Calculated properties

RbLaF₄ (space group P4/mmm) / PBEsol / formation energy: -3.7 eV/atom
Mn2Co4SbAs (space group P4/mmm) / r2SCAN / formation energy: -0.2 eV/atom
hessite (silver(I) telluride) / r²SCAN+rVV10 / formation energy: -0.1 eV/atom; vs measured: formation enthalpy = -37.3 kJ/mol
Li4NbS2Cl3 (space group P-6m2) / HSE06+D3 / formation energy: -1.9 eV/atom
ZrGeC₂ (space group R3m) / MACE-MPA-0 (machine-learned potential) / formation energy: 0.3 eV/atom
HfVWC₂ (space group R3m) / r2SCAN / formation energy: -0.5 eV/atom
calcium hafnium sulfide (CaHfS₃) (space group Pnma) / r2SCAN / formation energy: -2.0 eV/atom
chalcopyrite magnesium silicon phosphide (space group I-42d) / r2SCAN / formation energy: -0.5 eV/atom
Na₂ScInBr₆ (space group P-3) / r²SCAN+rVV10 / formation energy: -1.6 eV/atom
LuIr₈ (space group I4/mmm) / PBE / formation energy: -0.1 eV/atom
beryllium diboride (BeB₂) (space group P6₃mc) / r2SCAN / formation energy: 0.0 eV/atom; vs measured: BeB2 (phase not stated): formation enthalpy = -15.5 kcal/mol (298 K)
NaIn (space group Fd-3m) / r2SCAN / formation energy: -0.3 eV/atom